Task: estimate the r²SCAN result for orthorhombic MnFeB₂ [Pmc2₁, #26].
Answer: compression modulus 192 GPa

Q: What does PBEsol+D3(BJ) give for triclinic C₆H₁₂N₂Te₄ [P1̄, #2]?
A: The directional harmonic mean hole mass ⟨1/m_h*⟩⁻¹ is 0.786 m0, the G_VRH is 9.51 GPa, the Hill Young's modulus E_H is 24.95 GPa and the ν (Hill average) is 0.311.

Q: What does GGA-PBEsol give for orthorhombic Au₄CuSn₃ [Pmm2, #25]?
A: The lowest optical phonon frequency at Γ (imaginary shown as negative) is 18.90 cm^-1.

Q: What does r²SCAN give for CaSc4Rh5 [P4/mmm]?
A: The modulus of rigidity (G) is 56.0 GPa, the modulus of elasticity is 146 GPa, the Poisson ratio is 0.31, the mass density is 7.12 g cm⁻³, the hydrostatic bulk modulus is 126 GPa and the elastic anisotropy index Aᵁ is 0.11.

Task: estimate the r²SCAN+rVV10 shifted to the HSE06 gap result for monoclinic C₂H₄NaO₆P [P2/c, #13].
Answer: index of refraction at 589 nm for light polarized 8° from the c-axis 1.49, refractive index along the b axis at 589 nm 1.56 and RI at 589 nm (almost normal to the bc plane) 1.57

Task: estimate the HSE result for H as an interstitial at the interface of CoSi2(111) on Si(111), type B (1.95×10¹⁴ per cm²) (remark: the contact is strongly strained; a lone dopant may differ; an idealized interface; the same calculation in r2SCAN failed its lab check).
Answer: interstitial energy in the silicon interior with respect to the main interface site 1.44 eV, energy change on moving from the main interface site to an interstitial site in the interface 0.00 eV and energy of an interstitial in bulk CoSi₂ relative to the main interface site 0.44 eV

In experiments on Ba2TiO4 (P21/c), the formation enthalpy is -3.321 eV per atom.
Task: estimate the PET-OMATPES (a learned potential that was trained on r²SCAN), at its own relaxed structure and not DFT's result for Ba2TiO4 [P21/c].
Answer: E_f -3.30 eV/atom

Task: estimate the HSE result for hexagonal YZr₃ [P6̄m2, #187].
Answer: mean density of states in a window of roughly ±0.2 eV centred on E_F 0.812 states/eV per atom, average v_F 3.048 10⁵ m/s, G_VRH 46.88 GPa, Hill Young's modulus E_H 116.9 GPa, single-crystal elastic constant C11 145.1 GPa and single-crystal elastic constant C12 45.55 GPa

Task: estimate the DFT-LDA result for chalcopyrite AgTlSe2 [I-42d].
Answer: lowest optical phonon frequency at Γ (imaginary shown as negative) 28.64 cm^-1

Q: What does r²SCAN + SOC give for holes in CrVO4-type InVO₄?
A: The Seebeck coefficient at 600 K and a carrier concentration of 1e+18 cm⁻³ is 776 uV/K, the Seebeck coefficient at 600 K and a carrier concentration of 1e+19 cm⁻³ is 578 uV/K, the Seebeck coefficient at 600 K and a carrier concentration of 1e+20 cm⁻³ is 383 uV/K and the Seebeck coefficient at 600 K and a carrier concentration of 1e+21 cm⁻³ is 210 uV/K.

Task: estimate the r²SCAN+rVV10 result for tetragonal Ca₄BiAsN [I4mm, #107].
Answer: plasma frequency ω_p 2.45 eV, v_F,rms 3.76 ×10⁵ m/s, resistivity–mean free path product (ρλ) 32.3 ×10⁻¹⁶ Ω m², ω_p,min 2.00 eV, maximum Drude plasma frequency 2.65 eV and resistivity scaling figure of merit ρλ for the best axis 27.7 ×10⁻¹⁶ Ω m²

Q: What does PET-OMat-S (machine-learned potential) give for Mg3BiI3 [Pm]?
A: The lowest optical phonon frequency at Γ (imaginary shown as negative) is 22.65 cm^-1.

Task: estimate the r²SCAN result for the 99Ru Mössbauer spectrum of Hf6Ru5Ir [Immm].
Answer: mean IS (vs. metallic Ru) -0.12 mm/s

Task: estimate the r²SCAN+rVV10 result for triclinic C₁₀H₁₆N₆O₄S [P1̄, #2].
Answer: E_above_hull 116 meV atom⁻¹, atomization energy per atom 4.64 eV/atom and mass density 1.61 g cm⁻³

Task: estimate the r²SCAN result for Sc6Al4B9 [P3m1].
Answer: volume per atom 12.3 A^3/atom

Task: estimate the r²SCAN result for monoclinic Ca₃Al₂TiO₈ [P2₁, #4].
Answer: effective hole mass parallel to b 0.89 m0 and hole eff. mass (a direction) 1.4 m0